We ran r2SCAN+U+rVV10 on FeCs2Cl4 in I4/mmm, No. 139 and found that its density is 3.59 g/cm³ and its energy above competing phases is 4 meV/atom.
When manganese(II) selenite in P-31m, No. 162 (double counting: following, kelvin: 600) is calculated with PBEsol+DMFT at 600 K, paramagnetic, the gap of the paramagnet by DMFT is 4.5 eV, the paramagnet's largest lasting local moment along one axis by DMFT is 4.8 μB and the largest instantaneous local moment along one axis by DMFT is 4.85 μB.
When FeTh2CaSb6 in C2, No. 5 is calculated with the learned potential PET-OMATPES, at its own relaxed structure and not DFT's, the volume in a learned potential, at its own relaxed structure is 28.03 Å³ per atom, the formation energy in a learned potential, at its own relaxed structures is -0.710 eV per atom and the energy above rivals in a learned potential, at its own relaxed structures is 69 meV per atom.
When NbRh3 in Pm-3m (on the lattice of HfRh3) is calculated with r²SCAN, the phonon-limited resistivity at 300 K is 10 μΩ cm.
When ZnCuPd2 in P4/mmm, No. 123 is calculated with r²SCAN, the phonon-limited resistivity at 300 K is 3 μΩ cm.
We ran r²SCAN on Ti2ScKO6 in Amm2, No. 38 and found that its volume is 12 Å³ per atom.
When CdCl2-type cadmium(II) bromide in R-3m, No. 166 (+4.5% [11-20] uniaxial strain) is calculated with PBE+D3(BJ) (remark: doubtful), the lattice thermal conductivity along the c axis at 300 K is 0.555 W/(m K).
We ran PBE+D3(BJ) on an ultrathin sheet of NbSTe in R3m, No. 160 (2L) and found that its cleavage energy is 0.6 J/m².
When Ni4Nb3Sb4 in P-43m, No. 215 is calculated with r²SCAN, the volume is 19 Å³ per atom.
When Hf3Ir2Pt7 in P4/mmm is calculated with r²SCAN, the density is 19.91 g/cm³, the energy above competing phases is 5 meV/atom, the cohesive energy is 7.17 eV/atom and the states at Fermi level is 0.52 per eV per atom.
We ran r²SCAN on GaMnY in Amm2, No. 38 and found that its formation energy is -0.5 eV per atom.
When Sn2AlNa in C222_1, No. 20 is calculated with PBE, the volume is 28 Å³ per atom.
We ran HSE06@PBE on PtZrGe in F-43m, No. 216 (-3% [110] uniaxial strain) and found that its computed band gap is 1.2 eV.
We ran HSE06 on AgGaSiSe4 in Pc and found that its computed least direct gap is 2.77 eV.
We ran r²SCAN on W3Zn2Li2O12 in P1, No. 1 and found that its density is 5.38 g/cm³, its energy above competing phases is 92 meV/atom and its cohesive energy is 5.53 eV/atom.
When MgCaGe in P4/nmm, No. 129 is calculated with r²SCAN, the magnetic moment is 0.0 μB per atom.
We ran r2SCAN+rVV10 on TlInCl2 in P21/m and found that its density is 5.60 g/cm³, its energy above competing phases is 28 meV/atom and its cohesive energy is 3.01 eV/atom.
When CuAu-type In0.5Ga0.5P ((001) in-plane biaxial strain of -1%) is calculated with AM05, the hole mass (harmonic mean over directions) is 0.172 m_e, the energy relative to the unstrained cell is 1.647 meV/atom and the mean in-plane stress, positive in tension is -1.145 GPa.
When ordered Ga0.5Al0.5N in P3m1, No. 156 ((0001) in-plane biaxial strain of +1.2%) is calculated with RPBE, the volume is 12 Å³ per atom.
We ran r2SCAN+rVV10 on Bi3O4Cl in P4/mmm, No. 123 and found that its density is 8.77 g/cm³, its energy above competing phases is -16 meV/atom and its cohesive energy is 3.96 eV/atom.
Measurements on LiO (P63/mmc) at ambient pressure find an optical gap of 3.0 eV (powder, 295 K, UV/Vis diffuse reflectance). When hexagonal dilithium peroxide (pressurized to 1.5 GPa) is calculated with PBEsol, the computed band gap is 2.2 eV.
When TaCu2LiS4 in P-42m, No. 111 (temperature: 300) is calculated with Boltzmann equation in r2SCAN, the mean lattice thermal conductivity in r2SCAN at 300 K is 5.1 W/(m K), the lattice thermal conductivity in its worst direction at 300 K by the Boltzmann equation in r2SCAN is 1.97 W/(m K), the ratio of the best direction's lattice thermal conductivity to the worst's at 300 K by the Boltzmann equation in r2SCAN is 3.37, the mean width of the phonons, as a share of their frequency, at 300 K by the Boltzmann equation in r2SCAN is 3.4 % and the share of the lattice thermal conductivity that is tunnelling between modes at 300 K by the Boltzmann equation in r2SCAN is 2 %.
We ran PBEsol on Ta2HfC3 in I4/mmm and found that its density of states within about 0.2 eV of the Fermi level is 0.284 states/eV per atom, its shear modulus (Hill average) is 223.8 GPa, its Young's modulus (Hill average) is 542.0 GPa, its elastic constant C11 is 586.8 GPa, its elastic constant C12 is 223.1 GPa and its elastic constant C13 is 121.8 GPa.
We ran r²SCAN on half-Heusler ScAuSn in F-43m and found that its formation energy is -0.9 eV per atom.